Simulation summary

TaMoSi (P-62m) was studied in r²SCAN, where its formation energy relative to the convex hull equals 0.0 meV atom⁻¹, its cohesive energy E$_{c}$ equals 6.65 eV/atom, its Fermi-level density of states equals 0.31 per eV per atom, its γ$_{band}$ equals 2.19 mJ/(mol K²), its theoretical density equals 11.08 g cm⁻³ and its formation energy E$_{f}$ calculated with spin–orbit coupling (SOC) equals -0.570 eV/atom. Sc$_{3}$Se$_{4}$ (Cmmm) was studied in a learned potential, harmonic, on a structure that the potential relaxed and DFT didn't, where its ω$_{upper}$/ω$_{lower}$ of the lowest phonon gap (MLIP, 1 if none) equals 1, its ZPE (MLIP) equals 32.2 meV atom⁻¹ and its harmonic lattice entropy at 298 K from ML force field phonons equals 225.4 J/(mol K). Within r²SCAN+U, Ca2YMn3O9 (Pnma) is found to have a formation energy relative to the convex hull of 0.0 meV atom⁻¹, a Fermi-level density of states of 0.13 per eV per atom, a γ$_{band}$ of 4.7 mJ/(mol K²) and a theoretical density of 4.96 g cm⁻³. Sr$_{2}$Pd$_{3}$AuAs$_{4}$ (P-4m2) was studied in r²SCAN, where its formation energy relative to the convex hull equals 45 meV atom⁻¹, its cohesive energy E$_{c}$ equals 3.85 eV/atom, its Fermi-level density of states equals 0.33 per eV per atom, its γ$_{band}$ equals 7.8 mJ/(mol K²), its theoretical density equals 8.06 g cm⁻³ and its formation energy E$_{f}$ calculated with spin–orbit coupling (SOC) equals -0.774 eV/atom. Within r²SCAN+U, Fe$_{5}$O$_{8}$ (C2/m) is found to have a vibrational entropy at 50 K of 10 J/(mol K), a vibrational entropy at 100 K of 46 J/(mol K), a vibrational entropy at 200 K of 140 J/(mol K), a vibrational entropy at 298 K of 229 J/(mol K), a vibrational entropy at 600 K of 424 J/(mol K) and a vibrational entropy at 1000 K of 582 J/(mol K). ZrAlC$_{2}$ (P4/mmm) was studied in r²SCAN, where its entropy at 298.15 K equals 80.28 J/(mol K). Within r²SCAN+rVV10, InV$_{4}$Te$_{8}$ (F-43m) is found to have a formation energy relative to the convex hull of 30 meV atom⁻¹, a cohesive energy E$_{c}$ of 3.78 eV/atom, a Fermi-level density of states of 0.07 per eV per atom, a γ$_{band}$ of 2.1 mJ/(mol K²), a theoretical density of 6.26 g cm⁻³ and a formation energy E$_{f}$ calculated with spin–orbit coupling (SOC) of -0.510 eV/atom. LaNi$_{2}$P$_{2}$ (I4/mmm) ((001) in-plane biaxial strain of +2%, no out-of-plane cell relaxation) was studied in PBEsol+DMFT, where its coefficient of the T-linear term in the electronic heat capacity equals 5.195 mJ/(mol K²). As measured, LaNi2P2 (I4/mmm) has a Sommerfeld coefficient of 7.4 mJ/(mol K²) (at low temperatures, from the heat capacity, on a polycrystal). Within r²SCAN, Ni$_{15}$CuSn$_{4}$ (P4/mmm) is found to have a formation energy relative to the convex hull of 30 meV atom⁻¹, a cohesive energy E$_{c}$ of 4.41 eV/atom, a Fermi-level density of states of 0.73 per eV per atom, a γ$_{band}$ of 34.6 mJ/(mol K²), a theoretical density of 9.66 g cm⁻³ and a formation energy E$_{f}$ calculated with spin–orbit coupling (SOC) of -0.077 eV/atom. Within r²SCAN, Ni$_{2}$RhPt (P4/mmm) is found to have a formation energy relative to the convex hull of 25 meV atom⁻¹, a cohesive energy E$_{c}$ of 5.16 eV/atom, a Fermi-level density of states of 1.18 per eV per atom, a γ$_{band}$ of 11.12 mJ/(mol K²), a theoretical density of 13.49 g cm⁻³ and a formation energy E$_{f}$ calculated with spin–orbit coupling (SOC) of -0.051 eV/atom. LaZnGa$_{2}$ (Cmcm) was studied in r²SCAN, where its formation energy relative to the convex hull equals 137 meV atom⁻¹, its cohesive energy E$_{c}$ equals 3.31 eV/atom, its Fermi-level density of states equals 0.38 per eV per atom, its γ$_{band}$ equals 3.56 mJ/(mol K²) and its theoretical density equals 6.82 g cm⁻³. SrIr$_{2}$Ga$_{5}$ (Immm) was studied in r²SCAN, where its formation energy relative to the convex hull equals 31 meV atom⁻¹, its cohesive energy E$_{c}$ equals 4.33 eV/atom, its Fermi-level density of states equals 0.42 per eV per atom, its γ$_{band}$ equals 7.84 mJ/(mol K²), its theoretical density equals 9.06 g cm⁻³ and its formation energy E$_{f}$ calculated with spin–orbit coupling (SOC) equals -0.541 eV/atom. Within PBEsol+DMFT, LiRh$_{2}$Ga (Fm-3m) (same cell size and shape as LiRh$_{2}$Al) is found to have a coefficient of the T-linear term in the electronic heat capacity of 4.732 mJ/(mol K²). Y$_{3}$Ga$_{5}$ (Cmcm) was studied in r²SCAN, where its formation energy relative to the convex hull equals 39 meV atom⁻¹, its cohesive energy E$_{c}$ equals 4.05 eV/atom, its Fermi-level density of states equals 0.49 per eV per atom, its γ$_{band}$ equals 9.20 mJ/(mol K²) and its theoretical density equals 6.05 g cm⁻³. RhAg$_{6}$ (I4/mmm) was studied in PBEsol+DMFT, where its coefficient of the T-linear term in the electronic heat capacity equals 16.086 mJ/(mol K²). Zr$_{2}$FeSb (P2$_{1}$/m) was studied in r²SCAN, where its formation energy relative to the convex hull equals 139 meV atom⁻¹, its cohesive energy E$_{c}$ equals 5.09 eV/atom, its Fermi-level density of states equals 0.65 per eV per atom, its γ$_{band}$ equals 6.16 mJ/(mol K²), its theoretical density equals 7.35 g cm⁻³ and its formation energy E$_{f}$ calculated with spin–orbit coupling (SOC) equals -0.448 eV/atom.